DFT results

* Sc11Ni4In9 (Cmmm): r2SCAN meta-GGA main component V_zz of the EFG tensor at Ni 3.55 ×10²¹ V/m², asymmetry parameter η of the Ni EFG tensor 0.95, modulus of the nickel nuclear quadrupole coupling e²Qq/h 13.9 MHz, highest Ni NQR frequency 7.92 MHz
* PtS (P42/mmc), +1.5% shear strain between [110] and [001]: GFN1-xTB (tight binding) (remark: doubtful: it relaxed to a cell whose proportions differ from the given one's by over 8%; without LO-TO splitting) highest-frequency Γ mode without LO–TO splitting 370 cm⁻¹
* tetragonal VNiAgO4 (P4_122, #91): r2SCAN+rVV10 calculated E_g 1.32 eV
* Cs2Mn3S4 (Ibam): r2SCAN+rVV10 modulus of elasticity in shear 19.6 GPa, elastic modulus 49.0 GPa, Poisson's ratio σ 0.25, D_calc 4.00 g/cc, bulk modulus 32.3 GPa, Ranganathan–Ostoja-Starzewski anisotropy index 0.09 [experiment: density 3.86 g/cm³ (orthorhombic, single crystal, X-ray)]
* monoclinic YBaKSi2O7 (P2_1/c, #14), Y-site Pr (Pr_Y): r2SCAN with HSE06 band edges number of unpaired electrons outside 4f shells in charge state +1 1, number of unpaired electrons outside 4f shells in charge state 0 0.00
* C8H8K2O8Zn (C2/c): r2SCAN+rVV10 ∂E_g/∂p 17.3 meV/GPa, calculated bandgap volume deformation potential α_V -0.43 eV, calculated dE_g^dir/d ln V -0.36 eV, bulk modulus 24.8 GPa
* rhombohedral Mo2CrSe2S4 (R3m, #160): r2SCAN+rVV10 (remark: may be too low, without LO-TO splitting) upper limit of the phonon spectrum 467 cm⁻¹
* tetragonal Zn2Pt9Zr (P4/mmm, #123): r2SCAN meta-GGA modulus of elasticity in shear 86.6 GPa, elastic modulus 231 GPa, Poisson's ratio σ 0.34, D_calc 17.9 g/cc, bulk modulus 236 GPa, Ranganathan–Ostoja-Starzewski anisotropy index 0.40
* rhombohedral VN2S6 (R3, #146), +2.25% biaxial strain in the (0001) plane: r2SCAN+D3(BJ) (remark: without LO-TO splitting) highest-frequency Γ mode without LO–TO splitting 741 cm⁻¹
* antiperovskite BiSr3N, Sr vacancy (V_Sr), in the growth that favours it most: r2SCAN+rVV10 with HSE06 band edges (remark: further charges may be stable) formation energy E_f of the defect with charge +1 for a Fermi level at the top of the valence band 2.50 eV, formation energy E_f of the defect with charge -1 for a Fermi level at the top of the valence band 2.53 eV, formation energy E_f of the defect with charge -2 for a Fermi level at the top of the valence band 2.56 eV
* YbMg2Bi2 (P-3m1), (10-11) surface, ending in Mg over Bi: r2SCAN+rVV10 WF 2.97 eV
* Nd(OH)3 (P63/m): r2SCAN+rVV10 D_calc 4.92 g/cc, formation energy with respect to competing phases -65 meV atom⁻¹ [experiment: density 4.95 g/cm³]
* CaCuZn3 (Cmcm): r2SCAN meta-GGA stiffness coefficient c44 30.8 GPa, stiffness coefficient c55 14.4 GPa, stiffness coefficient c66 29.5 GPa
* rock-salt InP (Fm-3m): TM V/N 20.3 Å^3/atom [experiment: InP (F-43m): volume 25.41 Å³/atom (diffraction)]
* triclinic calcium pyrovanadate (P-1, #2): r2SCAN, of the electrons alone, at long wavelengths n_max − n_min 0.192, optical index n 1.943
* CuZn(110) on CoSi(110) (FeSi structure): r2SCAN+rVV10 separation work 2.62 J m⁻², work of adhesion (lesser of the work of separation and twice the metal surface energy) 2.62 J m⁻², Young's contact angle 51 °, interface distance d_int 1.53 Å